* K2Mg3SiP4 (space group C222): HSE06 computed smallest direct gap 2.45 eV
* Mg3Co4Ge4 (space group Immm): r²SCAN site magnetic moment (max.) 1.38 μB, abs(P(E_F)) 0.0 %
* A15 V3Sb (space group Pm-3n): PW91 ΔH_f -0.20 eV per atom
* Heusler Ni2HfAl (space group Fm-3m): r²SCAN ρ 9.72 g cm⁻³, formation energy ΔE_cp relative to the most competing phases -20 meV atom⁻¹, cohesive energy 5.45 eV per atom, electronic density of states at the Fermi level N(E_F) 0.67 per eV per atom
* Cs3CrCl6 (space group P2_1/c): PBE site magnetic moment (max.) 2.67 μB, saturation magnetization 0.00 T, energy change from FM to the most stable non-FM ordering 0.0 meV per magnetic atom
* wurtzite ZnTe (space group P63mc), +1.6% uniaxial strain along [0001]: HSE06 computed bandgap energy 2.20 eV [experiment: ZnTe (P63mc): band gap 2.3 eV (nanostructure, micro-photoluminescence of single nanowires at room temperature)]
* ilmenite-type NiMnO3 (space group R-3): r2SCAN+U ρ 5.67 g cm⁻³, formation energy ΔE_cp relative to the most competing phases -43 meV atom⁻¹
* ScIr2Al (space group Fm-3m), wavelength: 633, thickness: 10: PBEsol lowest principal plasma energy 1.81 eV, ratio of the second-largest to the largest principal plasma energy 1, reflectivity at 633 nm 65 %, negative of the ratio of the real to the imaginary part of the permittivity at 633 nm 0.34, lightness L* 80, color coordinate a* 0.00
* zinc-blende beryllium telluride, -1% strain applied along the [111] axis: TASK hole effective mass m_h* harmonically averaged over directions 0.284 m_0
* GaNbC2 (space group P63mc), (10-10) surface, 14.9 Å film: PET-OMat-S+D3(BJ) (machine-learned potential) surface energy 1.82 J/m^2
* LaAl2Ge2 (space group P-3m1): r²SCAN ΔH_f -0.55 eV per atom
* MgH2SO4F2 (space group P2_1/c): DD-r2SCANH difference between the lowest direct and fundamental band gaps (E_dir − E_g) in DD-r2SCANH 0.00 eV
* KZnBe3F9 (space group P-6c2): HSE06 computed bandgap energy 8.79 eV
* AlMoO4 (space group Cmmm): r2SCAN+U elastic shear modulus 130 GPa, E 331 GPa
* Cu3GaHfSe4 (space group P-43m): r²SCAN magnetization M 0.00 Bohr magnetons per atom
* BiSbSe3 (space group R3m), 2D form, 2L: PBE+D3(BJ) energy of cleavage 0.42 J/m^2